Simulation summary

formula	space group	case	method	remark	result	experiment
Se8S	No. 5	-	r2SCAN+rVV10	-	crystallographic density Dx 4.60 g/cc; formation energy with respect to competing phases 7 meV per atom; cohesive energy 2.74 eV/atom	-
K-phase YSiO2N	No. 15	-	HSE06	-	calculated energy band gap 5.77 eV	-
Au2PtF6	No. 14	free holes	r2SCAN with spin–orbit coupling	The undoped crystal's own electrons and holes change the coefficient by 10 μV/K or more up to 10¹⁹ per cm³ at 600 K and up to 10²⁰ at 900 K, and the second set's often at heavier doping and lower temperature too. Those values hang on the gap, and on giving electrons and holes the same relaxation time. r2SCAN usually makes a gap too narrow. HSE06 gives these bands a gap of 1.52 eV	S (600 K, doping 1e+18 cm⁻³) 263 μV K⁻¹; S (600 K, doping 1e+19 cm⁻³) 551 μV K⁻¹; S (600 K, doping 1e+20 cm⁻³) 376 μV K⁻¹; S (600 K, doping 1e+21 cm⁻³) 186 μV K⁻¹	-
TaH2	No. 225	-	r2SCAN	-	average Ta Bader charge 1.41 e; average H Bader charge -0.70 e	-
wolframite-type MoNiO4	-	under biaxial strain of -3% in the (001) plane, other dimensions fixed	HSE06	-	calculated energy band gap 2.74 eV	unstrained MoNiO4 (P2/c): band gap 1.7 eV (polycrystal, 295 K, optical reflectance edge)
CeSe2Br2	C2/m	at 300 K	r2SCAN+rVV10	-	κph ∥ a 0.80 W/(m·K); lattice thermal conductivity along the b axis 1.1 W/(m·K); κ_lat (c axis) 0.53 W/(m·K)	-
RhOs3SrB4	No. 2	(0 1 0) facet	r2SCAN	-	surface energy 2.02 J/m²	-
YHBr2	No. 194	-2.4% (0001) biaxial strain	B3PW91	-	calculated minimum vertical band gap 5.200 eV	-